Calculated properties

compound  symmetry  theory  result  measured
alpha-LiUO2(AsO4)  P-1  r2SCAN  shear modulus of elasticity 22.9 GPa; Young modulus 59.3 GPa; negative ratio of transverse to axial strain 0.29; density ρ 5.48 g/cm3; bulk modulus 40.8 GPa; elastic anisotropy (universal index) 1.7  -
Ta$_{6}$W$_{5}$Ru  Immm  r2SCAN  shear modulus of elasticity 102 GPa; Young modulus 271 GPa; negative ratio of transverse to axial strain 0.33; density ρ 17.6 g/cm3; bulk modulus 263 GPa; elastic anisotropy (universal index) 0.11  -
Mg$_{4}$IrPtGe$_{2}$  P$\bar{6}$m2  r2SCAN  shear modulus of elasticity 63.8 GPa; Young modulus 160 GPa; negative ratio of transverse to axial strain 0.25; density ρ 7.51 g/cm3; bulk modulus 102 GPa; elastic anisotropy (universal index) 0.29  -
TaNb6Pt  Pm-3  r2SCAN  shear modulus of elasticity 73.2 GPa; Young modulus 196 GPa; negative ratio of transverse to axial strain 0.34; density ρ 10.9 g/cm3; bulk modulus 199 GPa; elastic anisotropy (universal index) 0.11  -
W2B  I4/m  r2SCAN  shear modulus of elasticity 174 GPa; Young modulus 447 GPa  -
Sr2LaInSe4  P2/m  r2SCAN+rVV10  shear modulus of elasticity 24.3 GPa; Young modulus 61.8 GPa; negative ratio of transverse to axial strain 0.27; density ρ 5.08 g/cm3; bulk modulus 45.3 GPa; elastic anisotropy (universal index) 1.5  -
LiGaSi$_{2}$O$_{6}$ clinopyroxene  C2/c  r2SCAN  shear modulus of elasticity 70.1 GPa; Young modulus 178 GPa; negative ratio of transverse to axial strain 0.27; density ρ 3.74 g/cm3; bulk modulus 126 GPa; elastic anisotropy (universal index) 0.56  -
CaAgAu  C2/m  r2SCAN  shear modulus of elasticity 14.8 GPa; Young modulus 41.3 GPa; negative ratio of transverse to axial strain 0.40; density ρ 8.45 g/cm3; bulk modulus 64.0 GPa; elastic anisotropy (universal index) 3.8  -
monoclinic FePO$_{4}$  -  r2SCAN+U  shear modulus of elasticity 30.9 GPa; Young modulus 78.9 GPa; negative ratio of transverse to axial strain 0.28; density ρ 3.01 g/cm3; bulk modulus 46.9 GPa; elastic anisotropy (universal index) 2.1  density = 3.049 g/cm³ (γ, crystal structure); FePO4 (P3121): bulk modulus = 24.2 GPa (high-pressure neutron powder diffraction)
Mg3Co2  P4132  r2SCAN  shear modulus of elasticity 33 GPa; Young modulus 87 GPa  -
Ag$_{3}$BiF$_{7}$  Cm  r2SCAN  shear modulus of elasticity 11.3 GPa; Young modulus 31.7 GPa; negative ratio of transverse to axial strain 0.40; density ρ 6.42 g/cm3; bulk modulus 41.4 GPa; elastic anisotropy (universal index) 1.8  -
HfPtAg  P4/nmm  r2SCAN  shear modulus of elasticity 64.0 GPa; Young modulus 169 GPa; negative ratio of transverse to axial strain 0.32; density ρ 14.9 g/cm3; bulk modulus 153 GPa; elastic anisotropy (universal index) 1.2  -
Cs$_{2}$KRh(CN)$_{6}$  P2$_{1}$/c  r2SCAN  shear modulus of elasticity 5.2 GPa; Young modulus 14.1 GPa; negative ratio of transverse to axial strain 0.35; density ρ 2.62 g/cm3; bulk modulus 15.7 GPa; elastic anisotropy (universal index) 0.84  -
Ba$_{3}$Pd$_{2}$Sn$_{4}$  C2/m  r2SCAN  shear modulus of elasticity 19.8 GPa; Young modulus 51.4 GPa; negative ratio of transverse to axial strain 0.30; density ρ 6.26 g/cm3; bulk modulus 38.8 GPa; elastic anisotropy (universal index) 0.46  -
Pd$_{4}$B  C2/c  r2SCAN  shear modulus of elasticity 38.3 GPa; Young modulus 107 GPa; negative ratio of transverse to axial strain 0.40; density ρ 10.7 g/cm3; bulk modulus 169 GPa; elastic anisotropy (universal index) 0.11  -
UWB4  Pbam  r2SCAN  shear modulus of elasticity 206 GPa; Young modulus 481 GPa; negative ratio of transverse to axial strain 0.17; density ρ 12.2 g/cm3; bulk modulus 241 GPa; elastic anisotropy (universal index) 0.30  -
AlHf$_{4}$N$_{3}$  P6$_{3}$/mmc  PBEsol  shear modulus of elasticity 132 GPa; Young modulus 327 GPa  -
Na$_{2}$B$_{2}$Se$_{7}$  C2/c  r2SCAN  shear modulus of elasticity 10 GPa; Young modulus 26 GPa  -
Sr2Sn3O8  C2/m  r2SCAN  shear modulus of elasticity 46 GPa; Young modulus 122 GPa  -
NiIrCuAl  F$\bar{4}$3m  r2SCAN  shear modulus of elasticity 71.7 GPa; Young modulus 194 GPa; negative ratio of transverse to axial strain 0.35; density ρ 11.5 g/cm3; bulk modulus 217 GPa; elastic anisotropy (universal index) 3.2  -
Al$_{2}$CS  I$\bar{4}$2d  r2SCAN  shear modulus of elasticity 74.6 GPa; Young modulus 186 GPa; negative ratio of transverse to axial strain 0.24; density ρ 2.67 g/cm3; bulk modulus 121 GPa; elastic anisotropy (universal index) 0.70  -
YSc2Hf3N6  C2/m  r2SCAN  shear modulus of elasticity 175 GPa; Young modulus 421 GPa; negative ratio of transverse to axial strain 0.20; density ρ 9.23 g/cm3; bulk modulus 235 GPa; elastic anisotropy (universal index) 0.03  -
G-type Nd2Si2O7  P21/c  r2SCAN  shear modulus of elasticity 31 GPa; Young modulus 85 GPa  Nd2Si2O7 (type A, P41): Young's modulus = 153 GPa (ceramic, 300 K, nanoindentation)
Si$_{7}$P$_{9}$H$_{3}$  P3  r2SCAN  shear modulus of elasticity 21 GPa; Young modulus 48 GPa  -
Mg$_{2}$(O$_{2}$)F$_{5}$  Cmmm  r2SCAN  shear modulus of elasticity 29.5 GPa; Young modulus 79.0 GPa; negative ratio of transverse to axial strain 0.34; density ρ 2.95 g/cm3; bulk modulus 80.7 GPa; elastic anisotropy (universal index) 3.4  -
Y3Co2Si4  C2/m  r2SCAN  shear modulus of elasticity 70.6 GPa; Young modulus 173 GPa; negative ratio of transverse to axial strain 0.23; density ρ 5.18 g/cm3; bulk modulus 106 GPa; elastic anisotropy (universal index) 0.52  -
Sc$_{2}$WRu$_{3}$  Cmmm  r2SCAN  shear modulus of elasticity 101 GPa; Young modulus 259 GPa; negative ratio of transverse to axial strain 0.28; density ρ 10.1 g/cm3; bulk modulus 194 GPa; elastic anisotropy (universal index) 0.16  -
Mn$_{5}$Fe  Cmmm  r2SCAN  shear modulus of elasticity 57 GPa; Young modulus 139 GPa  -
SrCaB$_{2}$O$_{5}$  Pbca  r2SCAN  shear modulus of elasticity 37.3 GPa; Young modulus 96.8 GPa; negative ratio of transverse to axial strain 0.30; density ρ 3.37 g/cm3; bulk modulus 75.8 GPa; elastic anisotropy (universal index) 0.53  -
BaSrMgS$_{3}$  Pnma  r2SCAN+rVV10  shear modulus of elasticity 28.0 GPa; Young modulus 70.8 GPa; negative ratio of transverse to axial strain 0.26; density ρ 3.69 g/cm3; bulk modulus 50.2 GPa; elastic anisotropy (universal index) 0.05  -
LaBiO4  P21/c  r2SCAN+rVV10  shear modulus of elasticity 36 GPa; Young modulus 92 GPa  -
CdBeSe$_{2}$  Cm  r2SCAN  shear modulus of elasticity 28.5 GPa; Young modulus 74.1 GPa; negative ratio of transverse to axial strain 0.30; density ρ 5.20 g/cm3; bulk modulus 62.1 GPa; elastic anisotropy (universal index) 0.60  -